First-principles data

[r2SCAN+rVV10 and r2SCAN] NbOBr3 (P-421m): electron–LO-phonon coupling constant αe = 3.53, e⁻ polaron binding energy = 192 meV, Fröhlich electron-phonon coupling parameter for holes = 2.71, h⁺ polaron binding energy = 127 meV, effective LO phonon energy ħω_LO = 50 meV
[r²SCAN] Ho2Nb3Si4 (010) (Pnma): surface energy per unit area = 1.78 J m-2
[r2SCAN with HSE06 band edges] Mg6CdZnO8 (P4/mmm), F incorporated on the O sublattice (FO), site 2e at 0 0.5 0.5, in the growth that favours it most (remark: further charges may be stable): formation energy (EF = Eg/2) = 0.94 eV
[r2SCAN with HSE06 band edges] h-BaTiO3, Ba vacancy (VBa), site 4f at 1/3 2/3 0.1 (remark: The perfect crystal gains by a distortion that a defect or a carrier set off in another calculation, so it is probably unstable at 0 K, and these numbers are for the undistorted form): charge-state transition level (2−/2+) referenced to the VBM = 1.00 eV, charge-state transition level (2−/2+) under the CBM = 2.32 eV
[r2SCAN+rVV10] CdSe0.932O0.068 (P6_3mc), random substitutional alloy: E_form = -0.74 eV atom⁻¹
[HSE] 24R-SiC, Si self-interstitial (Si_i) (remark: further charges may be stable): charge-state transition level (2+/4+) referenced to the VBM = 1.07 eV, charge-state transition level (2+/4+) under the CBM = 1.54 eV
[r²SCAN] Y2Pt3ZnGa4 (P-4m2): interband part of Im ε(ω) at a photon energy of 0.5 eV = 91, interband part of Im ε(ω) at a photon energy of 0.75 eV = 46, interband part of Im ε(ω) at a photon energy of 1 eV = 33, interband part of Im ε(ω) at a photon energy of 1.25 eV = 24, interband part of Im ε(ω) at a photon energy of 1.5 eV = 19, interband part of Im ε(ω) at a photon energy of 2 eV = 12
[r²SCAN] rhombohedral LaAlO3 (R-3c), at 300 K: lattice contribution to the thermal conductivity = 9.9 W/m·K, κL (isotopically pure) = 9.9 W/m·K, lattice thermal conductivity including grain-boundary scattering (100 nm grains) = 8.5 W/m·K, lattice thermal diffusivity αL = 3.5 mm²/s, isochoric volumetric heat capacity = 2.85 MJ/(m³ K), heat-capacity-weighted anharmonic phonon linewidth as a percentage of frequency = 2.1 [expt.: thermal conductivity 9 W/(m K) (295 K)]